## LaFe2PN in Cmcm, (100) surface, 5.6 Å film
PBEsol+DMFT results
linear specific heat coefficient γ: 26.910 mJ/(mol K²)

## monoclinic Cu$_3$ScGe$_2$ in C2/m
r²SCAN results
E above hull: 55 meV atom⁻¹
cohesive energy: 4.23 eV per atom
Fermi-level density of states: 0.28 per eV per atom
unenhanced Sommerfeld coefficient γ: 3.96 mJ/(mol K²)
mass density: 7.18 g/cm3

## cubic MoWVTa in F$\bar{4}$3m
r²SCAN results
E above hull: 91 meV atom⁻¹
cohesive energy: 6.62 eV per atom
Fermi-level density of states: 0.84 per eV per atom
unenhanced Sommerfeld coefficient γ: 7.92 mJ/(mol K²)
mass density: 13.59 g/cm3
spin-orbit-corrected formation energy per atom: -0.062 eV per atom

## triclinic Ga$_7$Ge$_2$ in P$\bar{1}$
PET-MAD, harmonic, at constant volume, on a structure that the potential relaxed and DFT didn't results
harmonic heat capacity at 298 K by a learned potential: 214.2 J/(mol K)

## orthorhombic AlCu$_4$Y in Cmmm
r²SCAN results
E above hull: 0.0 meV atom⁻¹
cohesive energy: 4.21 eV per atom
Fermi-level density of states: 0.46 per eV per atom
unenhanced Sommerfeld coefficient γ: 6.54 mJ/(mol K²)
mass density: 6.80 g/cm3

## orthorhombic Al$_2$GaSbAs$_2$ in Imm2
PET-OMAD-S (machine-learned potential) results
minimum optical phonon frequency ω$_{min}$ at the Γ point (imaginary modes negative): 69.62 cm^-1
orientation-averaged linear thermal expansion coefficient α$_L$(300 K): 4.758 ×10⁻⁶ K⁻¹
Grüneisen parameter at room temperature: 0.560
C$_p$ at room temperature: 136.92 J/(mol K)
third-law entropy at 298.15 K: 189.90 J/(mol K)

## trigonal Al$_8$Sc$_3$Y in P3m1
r²SCAN results
E above hull: 16 meV atom⁻¹
cohesive energy: 4.27 eV per atom
Fermi-level density of states: 0.56 per eV per atom
unenhanced Sommerfeld coefficient γ: 15.7 mJ/(mol K²)
mass density: 3.28 g/cm3

## monoclinic NiCuO$_2$ in C2/m
PBEsol+DMFT results
linear specific heat coefficient γ: 35.772 mJ/(mol K²)

## V2CrIr2CuGa2 in P-4m2, on the lattice of Ti2CrIr2CuGa2
PBEsol+DMFT results
linear specific heat coefficient γ: 15.392 mJ/(mol K²)

## monoclinic Ta$_2$TiSi$_5$Ge in C2
PBEsol+DMFT results
linear specific heat coefficient γ: 5.202 mJ/(mol K²)

## hexagonal Sn$_3$La$_5$Ba in P6$_3$/mcm
r²SCAN results
E above hull: 40 meV atom⁻¹
cohesive energy: 4.20 eV per atom
Fermi-level density of states: 0.70 per eV per atom
unenhanced Sommerfeld coefficient γ: 14.94 mJ/(mol K²)
mass density: 6.54 g/cm3
spin-orbit-corrected formation energy per atom: -0.706 eV per atom

## CsUF6 in R-3
r²SCAN+U results
constant-volume heat capacity at 50 K: 73.6 J/(mol K)
constant-volume heat capacity at 100 K: 118.4 J/(mol K)
constant-volume heat capacity at 200 K: 157.6 J/(mol K)
constant-volume heat capacity at 298 K: 176.0 J/(mol K)
constant-volume heat capacity at 600 K: 192.8 J/(mol K)
constant-volume heat capacity at 1000 K: 196.8 J/(mol K)

## monoclinic Zn$_9$Cu$_3$Zr in C2/m
r²SCAN results
E above hull: 0.0 meV atom⁻¹
cohesive energy: 2.55 eV per atom
Fermi-level density of states: 0.29 per eV per atom
unenhanced Sommerfeld coefficient γ: 9.0 mJ/(mol K²)
mass density: 8.00 g/cm3

## CeHg3 in P63/mmc
r²SCAN results
E above hull: 0.0 meV atom⁻¹
cohesive energy: 1.78 eV per atom
Fermi-level density of states: 0.68 per eV per atom
unenhanced Sommerfeld coefficient γ: 6.40 mJ/(mol K²)
mass density: 12.16 g/cm3

## monoclinic TaTi$_2$Hf$_3$N$_6$ in C2/m
PBEsol+DMFT results
linear specific heat coefficient γ: 12.91 mJ/(mol K²)

## tetragonal PdZr$_2$ in I4/mcm
r²SCAN results
E above hull: 15 meV atom⁻¹
cohesive energy: 5.64 eV per atom
Fermi-level density of states: 1.03 per eV per atom
unenhanced Sommerfeld coefficient γ: 7.32 mJ/(mol K²)
mass density: 7.93 g/cm3
experiment: PdZr2 (amorphous): density 7.84 g/cm³ (melt-spun metallic glass, nominal composition)

## monoclinic SnAu$_4$ in C2/m
r²SCAN results
E above hull: 57 meV atom⁻¹
cohesive energy: 3.39 eV per atom
Fermi-level density of states: 0.28 per eV per atom
unenhanced Sommerfeld coefficient γ: 3.30 mJ/(mol K²)
mass density: 16.11 g/cm3
spin-orbit-corrected formation energy per atom: 0.012 eV per atom

## hexagonal Al$_2$Y in P6$_3$/mmc
r²SCAN results
E above hull: 16 meV atom⁻¹
cohesive energy: 4.33 eV per atom
Fermi-level density of states: 0.60 per eV per atom
unenhanced Sommerfeld coefficient γ: 4.20 mJ/(mol K²)
mass density: 3.91 g/cm3
experiment: Al2Y (Fd-3m): Sommerfeld coefficient 5.46 mJ/(mol K²) (from the low-temperature heat capacity, on a polycrystal), density 3.933 g/cm³ (X-ray density)

## Cs2BeTe2 in Ibam
r²SCAN+rVV10 results
phonon entropy S$_{ph}$(50 K): 56.0 J/(mol K)
phonon entropy S$_{ph}$(100 K): 114.0 J/(mol K)
phonon entropy S$_{ph}$(200 K): 186.0 J/(mol K)
phonon entropy S$_{ph}$(298 K): 232.0 J/(mol K)
phonon entropy S$_{ph}$(600 K): 316.5 J/(mol K)
phonon entropy S$_{ph}$(1000 K): 379.5 J/(mol K)

## tetragonal Pd$_2$La$_2$AsPO$_2$ in P4mm
r²SCAN results
E above hull: 8 meV atom⁻¹
cohesive energy: 5.58 eV per atom
Fermi-level density of states: 0.36 per eV per atom
unenhanced Sommerfeld coefficient γ: 6.72 mJ/(mol K²)
mass density: 7.12 g/cm3

## monoclinic Y$_2$Fe$_2$CSn$_2$ in C2/m, (010)-oriented surface, film 6.1 angstroms in thickness
PBEsol+DMFT results
linear specific heat coefficient γ: 61.159 mJ/(mol K²)

## tetragonal SnRu$_2$La$_2$Si in P4mm
PBEsol+DMFT results
linear specific heat coefficient γ: 10.704 mJ/(mol K²)

## hexagonal Ti$_{10}$Ge$_3$Sb$_3$ in P$\bar{6}$2m
r²SCAN results
E above hull: 59 meV atom⁻¹
cohesive energy: 4.75 eV per atom
Fermi-level density of states: 0.70 per eV per atom
unenhanced Sommerfeld coefficient γ: 26.2 mJ/(mol K²)
mass density: 6.33 g/cm3
spin-orbit-corrected formation energy per atom: -0.621 eV per atom

## double perovskite AuAgCs$_2$Cl$_6$ in I4/mmm
r²SCAN+rVV10 results
constant-volume heat capacity at 50 K: 128 J/(mol K)
constant-volume heat capacity at 100 K: 189 J/(mol K)
constant-volume heat capacity at 200 K: 228 J/(mol K)
constant-volume heat capacity at 298 K: 239 J/(mol K)
constant-volume heat capacity at 600 K: 247 J/(mol K)
constant-volume heat capacity at 1000 K: 248 J/(mol K)

## triclinic WV$_6$ in P$\bar{1}$
PBEsol+DMFT results
linear specific heat coefficient γ: 32.606 mJ/(mol K²)

## monoclinic Bi$_2$SnCa$_4$ in C2/m
r²SCAN+rVV10 results
E above hull: 117 meV atom⁻¹
cohesive energy: 3.35 eV per atom
Fermi-level density of states: 0.002 per eV per atom
unenhanced Sommerfeld coefficient γ: 0.028 mJ/(mol K²)
mass density: 5.04 g/cm3
spin-orbit-corrected formation energy per atom: -0.840 eV per atom

## orthorhombic RhCr in Pmma
r²SCAN results
E above hull: 0.0 meV atom⁻¹
cohesive energy: 4.62 eV per atom
Fermi-level density of states: 0.85 per eV per atom
unenhanced Sommerfeld coefficient γ: 4.00 mJ/(mol K²)
mass density: 9.53 g/cm3

## tetragonal ScYAs in P4/nmm
r²SCAN results
E above hull: 28 meV atom⁻¹
cohesive energy: 4.86 eV per atom
Fermi-level density of states: 0.62 per eV per atom
unenhanced Sommerfeld coefficient γ: 4.38 mJ/(mol K²)
mass density: 5.19 g/cm3

## cubic SnPtZr in F$\bar{4}$3m
r²SCAN results
phonon entropy S$_{ph}$(50 K): 9.9 J/(mol K)
phonon entropy S$_{ph}$(100 K): 35.7 J/(mol K)
phonon entropy S$_{ph}$(200 K): 77.7 J/(mol K)
phonon entropy S$_{ph}$(298 K): 105.6 J/(mol K)
phonon entropy S$_{ph}$(600 K): 156.6 J/(mol K)
phonon entropy S$_{ph}$(1000 K): 194.4 J/(mol K)

## monoclinic Al$_{24}$Zn$_3$O$_{40}$ in Cm
r²SCAN results
E above hull: 78 meV atom⁻¹
cohesive energy: 6.10 eV per atom
Fermi-level density of states: 0.14 per eV per atom
unenhanced Sommerfeld coefficient γ: 21.4 mJ/(mol K²)
mass density: 3.92 g/cm3

## monoclinic GaAg$_2$Mg$_2$ in C2/m
r²SCAN results
E above hull: 30 meV atom⁻¹
cohesive energy: 2.55 eV per atom
Fermi-level density of states: 0.28 per eV per atom
unenhanced Sommerfeld coefficient γ: 3.35 mJ/(mol K²)
mass density: 6.12 g/cm3

## Sc4GeAsSe2 in P2/m
r²SCAN results
E above hull: 0.0 meV atom⁻¹
cohesive energy: 5.10 eV per atom
Fermi-level density of states: 0.25 per eV per atom
unenhanced Sommerfeld coefficient γ: 4.72 mJ/(mol K²)
mass density: 4.87 g/cm3